r²SCAN+U predicts that LiSr3LaFeO8 in Amm2 has a volume of 13.1 Å³/atom.

r²SCAN+rVV10 predicts that K11Na10Cl21 in Imm2, No. 44 has a volume of 26.4 Å³/atom.

PET-OMAD-S (machine-learned potential) gives Al2NP in P3m1, No. 156 a volume of 15.0 Å³/atom.

r2SCAN meta-GGA gives NiCuAl3 in P3m1, No. 156 a volume of 14.0 Å³/atom.

r2SCAN meta-GGA gives Th6MgAu3 in P63mc (no spin) a volume of 28.7 Å³/atom.

r2SCAN meta-GGA predicts that La3Cr2N6 in I4/mmm has a volume of 13.5 Å³/atom.

r2SCAN meta-GGA gives BaSrBi2 in Pmma a volume of 42.8 Å³/atom.

r²SCAN+rVV10 gives CsKNa in P4/nmm a volume of 75.0 Å³/atom.

r2SCAN meta-GGA predicts that famatinite Cu3SbS4 in I-42m, No. 121 has a volume of 19.4 Å³/atom. Measurements on it find a volume of 19.55 Å³/atom (diffraction).

r2SCAN meta-GGA predicts that Tl2BiInS4 in P2/m, No. 10 has a volume of 25.9 Å³/atom.

rev-vdW-DF2 gives NaAsSeS in Pm a volume of 23.6 Å³/atom.

MACE-MPA-0 (machine-learned potential) predicts that AlBAs2 in R3m, No. 160 ((0001) in-plane biaxial strain of +0.8%) has a volume of 19.2 Å³/atom.

r2SCAN meta-GGA gives Rb2Sb4O7 in P-1, No. 2 a volume of 19.7 Å³/atom.

DFT (PBEsol) predicts that PbTiO3 in P4mm, No. 99 ((001) in-plane biaxial strain of +1%) has a volume of 12.5 Å³/atom. In the lab, unstrained PbTiO3 (P4mm) shows a volume of 12.66 Å³/atom (90 K, diffraction).

DFT (PBEsol) predicts that WHfSi2 in Pmc21, No. 26 has a volume of 15.3 Å³/atom.

SCAN gives fcc Cu (at a pressure of 3 GPa) a volume of 11.2 Å³/atom. In the lab, Cu (Fm-3m) at ambient pressure shows a volume of 11.50 Å³/atom (diffraction).

DFT (PBEsol) gives zinc-blende GaAs in F-43m a volume of 22.7 Å³/atom. Measurements on it find a volume of 22.59 Å³/atom (diffraction).

r2SCAN meta-GGA gives CsLuCdTe3 in Cmcm a volume of 37.6 Å³/atom. As measured, it has a volume of 36.40 Å³/atom (293 K, diffraction).

r2SCAN meta-GGA gives RbLiP2S6 in C2, No. 5 a volume of 27.3 Å³/atom.

PET-OMAD-S (machine-learned potential) predicts that TaVN in P4/nmm, No. 129 has a volume of 11.3 Å³/atom.

LDA+U predicts that MgZnSe2 in P63mc, No. 186 has a volume of 23.5 Å³/atom.

DFT (PBE) gives HgZn2SeTe2 in I-4m2, No. 119 a volume of 30.6 Å³/atom.

GFN1-xTB (tight binding) gives Ag4Br3Cl in Pm-3m a volume of 24.4 Å³/atom.

r2SCAN meta-GGA gives RbLi2AsS4 in I-42m, No. 121 a volume of 23.6 Å³/atom.

DFT (PBE) predicts that MnFeAs in F-43m, No. 216 has a volume of 13.9 Å³/atom. Experiment gives MnFeAs (P4/nmm) a volume of 14.00 Å³/atom (diffraction).

rev-vdW-DF2 predicts that NaSr3F6 in R-3m, No. 166 has a volume of 18.9 Å³/atom.

r²SCAN+rVV10 gives Mg(BF4)2 in P1, No. 1 a volume of 10.4 Å³/atom.

GFN1-xTB (tight binding) predicts that In2AlP2As in P3m1, No. 156 has a volume of 24.5 Å³/atom.

HSEsol predicts that Cs4Sb2I3Cl9 in Cm, No. 8 has a volume of 36.0 Å³/atom.

SevenNet-l3i5 (machine-learned potential) gives 3C-SiC in F-43m, No. 216 ((110) in-plane biaxial strain of +1%) a volume of 10.7 Å³/atom. Experiment gives unstrained SiC (F-43m) a volume of 10.35 Å³/atom (diffraction).

DFT (PBEsol) gives 2H-CuAlO2 in P63/mmc a volume of 9.9 Å³/atom. As measured, it has a volume of 9.99 Å³/atom (diffraction).

r2SCAN meta-GGA gives RbAlSiS4 in I-4 a volume of 27.4 Å³/atom.